Compound  Symmetry  System  Functional  Volume at 300 K by SCPH in a learned potential [Å³ per atom]  Vibrational entropy at 300 K by SCPH in a learned potential [J/(mol K)]  observed
rhombohedral Ba4N2IF  R-3m, No. 166  temperature: 300  PET-OMAD, anharmonic (SCPH), at 300 K (on a structure that the potential relaxed and DFT didn't)  26.97  334.4  -
cubic PaNaO3  Im-3, No. 204  temperature: 300  PET-MAD, anharmonic (SCPH), at 300 K (on a structure that the potential relaxed and DFT didn't)  14.75  128.5  -
rhombohedral InScCu2O4  R-3m, No. 166  temperature: 300  PET-MAD, anharmonic (SCPH), at 300 K, on a structure that the potential relaxed and DFT didn't  13.27  184.0  -
HgGa2O4  Fd-3m  temperature: 300  PET-OMAD, anharmonic (SCPH), at 300 K, on a structure that the potential relaxed and DFT didn't  11.90  154.7  -
tetragonal ZrThF8  P-4, No. 81  temperature: 300  PET-MAD, anharmonic (SCPH), at 300 K, on a structure that the potential relaxed and DFT didn't  12.67  239  -
rhombohedral NaAsTe2  R-3m, No. 166  temperature: 300  PET-OMAD, anharmonic (SCPH), at 300 K (on a structure that the potential relaxed and DFT didn't)  28.74  179.6  -
orthorhombic AuRb3Ge4  Pmmn, No. 59  temperature: 300  PET-OMat, anharmonic (SCPH), at 300 K, on a structure that the potential relaxed and DFT didn't  35.31  402.4  volume = 32.68 Å³/atom (diffraction)
A15 PtNb3  Pm-3n, No. 223  temperature: 300  PET-OMAD, anharmonic (SCPH), at 300 K (on a structure that the potential relaxed and DFT didn't)  17.01  146.0  volume = 17.13 Å³/atom (diffraction)
tetragonal AlGaTeO6  P42nm, No. 102  temperature: 300  PET-OMAD, anharmonic (SCPH), at 300 K, on a structure that the potential relaxed and DFT didn't  10.45  137.7  -
K2AgCuO4  Amm2  temperature: 300  PET-MAD, anharmonic (SCPH), at 300 K, on a structure that the potential relaxed and DFT didn't  18.75  204.0  -
Cs3Bi  Fm-3m  temperature: 300  PET-OMAD, anharmonic (SCPH), at 300 K (on a structure that the potential relaxed and DFT didn't)  50.27  262.0  -
monoclinic InCu3La2P4  Pm, No. 6  temperature: 300  PET-MAD, anharmonic (SCPH), at 300 K, on a structure that the potential relaxed and DFT didn't  20.48  357  -